Task: estimate the HSE06 result for Cs2Rb2PuO6 in #12.
Answer: calculated band gap 2.59 eV

Task: estimate the HISS result for Ba4GeP in #123.
Answer: calculated band gap 0.00 eV

Task: estimate the HSE06 result for ordered Sn0.5Ge0.5Cl2 in #12.
Answer: calculated band gap 3.19 eV

Task: estimate the HSE06 result for Cs2Ga2As2O7 in #44.
Answer: calculated band gap 4.91 eV

Q: What does HISS give for LaHfNO2 in I212121?
A: The calculated band gap is 4.08 eV.
In experiments on LaHfNO2 (Pnma), the band gap is 3.35 eV.

Task: estimate the r2SCAN result for Hf2CuZn in Amm2.
Answer: calculated band gap 0.00 eV

Q: What does HSE06 give for BaAg2GeS4 in #23?
A: The calculated band gap is 1.67 eV.
When BaAg2GeS4 (tetragonal, I-42m) is measured, the band gap is 2.12 eV.

Q: What does HSE06 give for Ag5AsSe4Cl2 in #38?
A: The calculated band gap is 1.42 eV.